Calculated properties

compound	space group	system	theory	result	observed
CsMgI3	P63/mmc	holes	r²SCAN + spin-orbit coupling	S (600 K, doping 1e+18 cm⁻³) 709 μV/K; S (600 K, doping 1e+19 cm⁻³) 511 μV/K; S (600 K, doping 1e+20 cm⁻³) 318 μV/K; S (600 K, doping 1e+21 cm⁻³) 152 μV/K	-
TiV3Te8	R-3m	spins up-up-down	LDA	highest spin magnetic moment among all atomic sites 0.297 μ_B; relative energy (FM start = 0) 0.000 meV per V atom; density of electronic states g(E) within roughly 0.4 eV on either side of the Fermi level 0.840 states/eV per atom; electron spin polarization in an energy window around E_F 15.91 %	-
Ti₂Au₆Al	P4₂/mnm	-	r2SCAN	interband ε_2 averaged over 800–2500 nm 37	-
BaCu₄TiO(PO₄)₄	P42₁2	-	r²SCAN+U	maximum local magnetic moment 0.73 μ_B; magnetization 0.00 T; FM stabilisation energy against the most favourable competing order -4 meV per magnetic atom	ordered moment 0.8 μB (for Cu, on each Cu site, at 1.5 K, by neutron diffraction, on a powder)